DFT-PBE run on TiSb2 (No. 140) finished: volume per atom = 21.9 Å³/atom; vs observed: volume 21.51 Å³/atom (293 K, diffraction)
DFT-PBEsol run on hcp Y (P63/mmc) finished: volume per atom = 31.2 Å³/atom; vs observed: volume 33.18 Å³/atom (diffraction)
DFT-PBE run on MgCrF6 (R-3) finished: volume per atom = 13.3 Å³/atom; vs observed: volume 12.29 Å³/atom (diffraction)
r2SCAN+U run on Pb4Fe3O8Cl (P4/mmm) finished: volume per atom = 14.8 Å³/atom; vs observed: Pb4Fe3O8Cl (P4mm): volume 14.70 Å³/atom (diffraction)
DFT (r2SCAN) run on Mn5FeIr3Pt (No. 109) finished: volume per atom = 13.7 Å³/atom
DFT (r2SCAN) run on Sr2MnReO6 (P21/c) finished: volume per atom = 12.6 Å³/atom
optB88-vdW run on Ca2PI (R-3m), at 4 GPa finished: volume per atom = 26.8 Å³/atom; vs observed: Ca2PI (R-3m) at ambient pressure: volume 29.75 Å³/atom (diffraction)
LAK run on CsCl-type LiHg (No. 221) finished: volume per atom = 20.7 Å³/atom; vs observed: volume 17.76 Å³/atom (diffraction)
DFT-PBEsol run on Ni3CdInS2 (No. 166) finished: volume per atom = 15.6 Å³/atom
DFT (r2SCAN) run on rock-salt NdN finished: volume per atom = 17.2 Å³/atom; vs observed: volume 17.08 Å³/atom (diffraction)
DFT (r2SCAN) run on Li2TlGaO4 (No. 121) finished: volume per atom = 11.9 Å³/atom
r2SCAN+U run on RbNiF3 (No. 194) finished: volume per atom = 15.7 Å³/atom
DFT (r2SCAN) run on HfRhGe (No. 62) finished: volume per atom = 16.3 Å³/atom
PET-OMAD-S (machine-learned potential) run on LiNbS3 (No. 9), under an applied pressure of 16 GPa finished: volume per atom = 15.2 Å³/atom
GFN1-xTB (tight binding) run on ordered Sn0.2Si0.8C (No. 160), (10-10) in-plane biaxial strain of -1% finished: volume per atom = 11.5 Å³/atom
r2SCAN+U run on NaMnCl4 (No. 43) finished: volume per atom = 24.3 Å³/atom
DFT (LDA) run on Li4H3I (No. 221) finished: volume per atom = 14.9 Å³/atom
r2SCAN+rVV10 run on LaHgI3Br2 (No. 6) finished: volume per atom = 39.6 Å³/atom
r2SCAN+rVV10 run on Li2CaSiSe4 (No. 121) finished: volume per atom = 22.2 Å³/atom
r2SCAN+rVV10 run on AgNbCl6 (No. 149) finished: volume per atom = 26.0 Å³/atom
r2SCAN+rVV10 run on NbSiCl8 (No. 2) finished: volume per atom = 27.8 Å³/atom
r2SCAN+rVV10 run on Al(OH)2Br·2H2O (C2/c) finished: volume per atom = 10.7 Å³/atom; vs observed: volume 10.96 Å³/atom (296 K, diffraction)
DFT (r2SCAN) run on TaSi (No. 221) finished: volume per atom = 15.4 Å³/atom
DFT (r2SCAN) run on Tc6IrSi (No. 187) finished: volume per atom = 13.9 Å³/atom